{"compound": "C30H22F10N2O4", "space_group": "P-1", "method": "r2SCAN+rVV10", "mean atoms-in-molecules (AIM) basin volume for C [Å3]": 8.7, "mean atoms-in-molecules (AIM) basin volume for H [Å3]": 5.9, "mean atoms-in-molecules (AIM) basin volume for O [Å3]": 17.1, "mean atoms-in-molecules (AIM) basin volume for N [Å3]": 13.5, "mean atoms-in-molecules (AIM) basin volume for F [Å3]": 15.8}
{"compound": "Li2SiTe3", "space_group": "Cmc21", "method": "r2SCAN+rVV10", "formation energy relative to the convex hull [meV atom⁻¹]": 32, "cohesive energy of the solid [eV per atom]": 3.20, "theoretical density [g/cm^3]": 4.01, "DFT+SOC formation energy [eV per atom]": -0.603}
{"compound": "BeZnSe2", "space_group": "P3m1", "system": "-4.5% uniaxial strain along [0001]", "method": "HSE06+BSE", "n(589 nm) with excitonic effects": 2.690}
{"compound": "CH6BeBr3P", "space_group": "Pc", "method": "r2SCAN+rVV10", "electron DOS mass m_de [m_0]": 0.76, "N_C (300 K) [cm^-3]": 1.7e+19, "ΔE to next CB [eV]": 0.01, "m_h [m_0]": 17, "density of states effective mass of holes [m_0]": 11, "N_V (300 K) [cm^-3]": 9.7e+20}
{"compound": "Na8GeSi6O18", "space_group": "R-3m", "method": "DFT (r2SCAN)", "formation energy [eV per atom]": -2.58}
{"compound": "Zn3Cd4MgS8", "space_group": "P3m1", "system": "antimony dopant on a sulfur site (site 5 of 8), 1 in 24", "method": "TM", "remark": "doubtful: the moment doesn't fit the electron count, so bands are partly filled on this k-mesh", "net magnetic moment of the simulation cell (spin only) [μ_B]": 0.748, "largest atomic spin magnetic moment [μ_B]": 0.181}
{"compound": "a-Se-Te-Sb-Ge (20 at.% Te, 17 at.% Sb and 5 at.% Ge, balance Se)", "method": "r2SCAN+rVV10", "remark": "a learned potential made the glass", "ε(0)": 27.1}
{"compound": "Ag5LaF8", "space_group": "I-4m2", "system": "n-type conduction", "method": "r2SCAN + spin-orbit coupling", "(PF/τ)_max (300 K) [×10¹⁰ W/(m K² s)]": 3.2, "(PF/τ)_max (600 K) [×10¹⁰ W/(m K² s)]": 8.7, "(PF/τ)_max (900 K) [×10¹⁰ W/(m K² s)]": 16}
{"compound": "ZnHg2Te3", "space_group": "Cc", "system": "tellurium on the zinc site", "method": "DD-RSH-CAM", "(+2/+1) double donor level above the valence band [eV]": 0.16, "(+2/+1) double donor level below the conduction band [eV]": 0.72, "(+1/0) donor level above the valence band [eV]": 0.43, "(+1/0) donor level below the conduction band [eV]": 0.46}
{"compound": "Al4ZnNi", "space_group": "I41/amd", "method": "DFT (r2SCAN)", "formation energy [eV per atom]": -0.27}
{"compound": "AlAuTe", "space_group": "C2/m", "method": "r2SCAN + spin-orbit coupling", "remark": "The undoped crystal's own electrons and holes change the coefficient by 10 μV/K or more up to 10²⁰ per cm³ at 300 K, up to 10²⁰ at 600 K and up to 10²⁰ at 900 K, and the second set's often at heavier doping and lower temperature too. Those values, of which some even have their sign reversed, hang on the overlap, and on giving electrons and holes the same relaxation time. r2SCAN can close a real gap. HSE06 gives these bands no gap", "intrinsic Seebeck coefficient along the least conductive principal axis at 300 K [μV K⁻¹]": -46, "intrinsic Seebeck coefficient along the least conductive principal axis at 600 K [μV K⁻¹]": -87, "intrinsic Seebeck coefficient along the least conductive principal axis at 900 K [μV K⁻¹]": -121}
{"compound": "amorphous silicon phosphorus oxide (Si0.8P0.2O2.1)", "method": "r2SCAN+rVV10", "remark": "a learned potential made the glass", "density (d) [g/cm^3]": 2.299, "Young modulus [GPa]": 60.154, "average cation coordination number": 4.026, "average bond length [Å]": 1.606, "formation energy relative to the pure elements [eV per atom]": -2.803}
{"compound": "HgTlCl3", "space_group": "Pnma", "system": "on the r2SCAN+rVV10 structure", "method": "G₀W₀@PBE", "calculated bandgap [eV]": 4.03, "measured": "band gap 2.74 eV (single crystal, 292 K, optical absorption edge)"}
{"compound": "Al2Ag2GeO6", "space_group": "C2/m", "system": "p-type transport", "method": "r2SCAN + spin-orbit coupling", "(PF/τ)_max (300 K) [×10¹⁰ W/(m K² s)]": 12, "(PF/τ)_max (600 K) [×10¹⁰ W/(m K² s)]": 24, "(PF/τ)_max (900 K) [×10¹⁰ W/(m K² s)]": 34}
{"compound": "Gd4B4O11F2", "space_group": "C2/c", "system": "at 600 K", "method": "DFT (r2SCAN)", "force from third-order IFCs as % of that from second-order IFCs at classical thermal displacements": 17, "100 × τ_4ph⁻¹/τ_total⁻¹ for heat-carrying modes": 16, "wave-like tunneling share of κ_L in percent": 52}
{"compound": "Sn3ZnCs2Se8", "space_group": "P212121", "method": "hybrid DFT (HSE06)", "remark": "it relaxed far from the starting structure", "calculated min. direct gap [eV]": 2.35, "measured": "band gap 2.12 eV (orthorhombic)"}